Calculated properties

We ran r2SCAN+rVV10 on C7H8BrCuNO (P-1) and found that its VB1–VB2 splitting in the spin channel of the VBM is 0.01 eV.
We ran r2SCAN on Bi1 Li1 S1 Se1 (R3m) and found that its centroid of the occupied S 3p PDOS (E_VBM = 0) is -2.30 eV.
We ran r2SCAN on the 119Sn Mössbauer spectrum of intermetallic BaPdPtSn2 (P4/nmm) and found that its site-averaged isomer shift δIS (CaSnO3 or SnO2 reference) is 1.87 mm/s.
We ran r2SCAN on Hf3Si5 (Cmcm) and found that its mean atomic volume is 16.4 Å³/atom.
When the YNiSb(100) [F-43m]/Ca4Sb2O(001) [I4/mmm] interface is calculated with r2SCAN+rVV10 with HSE06 band edges, the valence band offset Ev(YNiSb) − Ev(Ca4Sb2O) is 1.01 eV and the conduction band offset Ec(YNiSb) − Ec(Ca4Sb2O) is 0.0507 eV.
When Ba2ScGaO5 (Imma) is calculated with r2SCAN, the electronic contribution to the dielectric constant is 3.96, the ε_ion is 15.0, the refractive index (RI) is 1.99, the double refraction is 0.029, the sub-bandgap reflectance is 0.110 and the electronic polarizability is 16.3 Å³ per formula unit.
When n-type carriers in silver hexafluorophosphate (Fm-3m) is calculated with HSE06 + SOC, the Seebeck coefficient α for a doping density of 1e+18/cm³ at 600 K is -525 uV/K, the Seebeck coefficient α for a doping density of 1e+19/cm³ at 600 K is -328 uV/K and the Seebeck coefficient α for a doping density of 1e+20/cm³ at 600 K is -147 uV/K.
We ran r2SCAN on A15 Nb3Al (Pm-3n) and found that its Nb–Nb nearest-neighbor distance is 2.59 Å and its NN Nb–Al separation is 2.90 Å.
We ran Boltzmann equation in r2SCAN, with Hf's mass set to 40 on calcium hafnium oxide (Ca2Hf3O8) (C2/m) (temperature: 300, mass of: Hf, mass: 40.0) and found that its relative coherence contribution to the lattice thermal conductivity at 300 K (BTE, r2SCAN, one element's mass changed) is 4.95 %, its relative weight of four-phonon processes in the scattering of heat-conducting phonons at 300 K after changing the mass of one atomic species (r2SCAN Boltzmann transport) is 4.0 %, its mean free path above which phonons carry half of the heat at 300 K (Boltzmann transport equation, r²SCAN, altered mass for one element) is 38.4 nm, its lattice thermal conductivity along the a axis at 300 K from the Boltzmann transport equation in r2SCAN with the atomic mass of one element changed is 6.97 W/(m·K), its κl,b (300 K, BTE, r2SCAN, mass substitution on one element) is 8.98 W/(m·K) and its phonon thermal conductivity in the c direction at 300 K from the BTE with r2SCAN force constants and one element assigned a different mass is 10.35 W/(m·K).
When intermetallic CuGa12Al6 (R-3) is calculated with r2SCAN, the formation energy per atom is 0.11 eV per atom.
When mobile holes (h⁺) in indium aluminum oxide (In3AlO6) (R-3) is calculated with r2SCAN + SOC, the Seebeck coefficient α for a doping density of 1e+18/cm³ at 600 K is 813 uV/K, the Seebeck coefficient α for a doping density of 1e+19/cm³ at 600 K is 615 uV/K, the Seebeck coefficient α for a doping density of 1e+20/cm³ at 600 K is 416 uV/K and the Seebeck coefficient α for a doping density of 1e+21/cm³ at 600 K is 217 uV/K.
We ran r2SCAN on iron tin germanide (Fe3SnGe2) (P6/mmm) and found that its reflectivity (450 nm) is 48 %, its reflectivity (550 nm) is 49 %, its reflectivity (633 nm) is 52 % and its reflectivity (650 nm) is 53 %.
We ran r2SCAN on yttrium aluminum germanide (Y2AlGe6) (C2/m) and found that its shear modulus μ is 41.5 GPa, its Young's modulus (Y) is 107 GPa, its negative ratio of transverse to axial strain is 0.28, its ρ is 5.84 g/cm^3, its bulk modulus (K) is 81.8 GPa and its universal anisotropy index (5G_V/GR + KV/KR − 6) is 0.78.
When Cd1 Mn1 O6 Po1 (P-31c) is calculated with r2SCAN shifted to the HSE06 gap, the refractive index extrapolated to infinite wavelength is 2.36, the electronic contribution to the dielectric constant is 5.55, the n(589 nm) is 2.52, the long-wavelength birefringence is 0.256, the optical birefringence at 589 nm is 0.321 and the energy at which direct absorption first reaches 1 per micrometre is 2.91 eV.
When 3C-silicon carbide is calculated with vdW-DF-cx, the mean atomic volume is 10.4 Å³/atom. As measured, SiC (F-43m) has a volume of 10.35 Å³/atom (diffraction).
When intermetallic Hf2Co2Ir (P4/mbm) is calculated with r2SCAN + SOC, the orbital moment μL of Co for spins parallel to the a axis is 0.054 μ_B.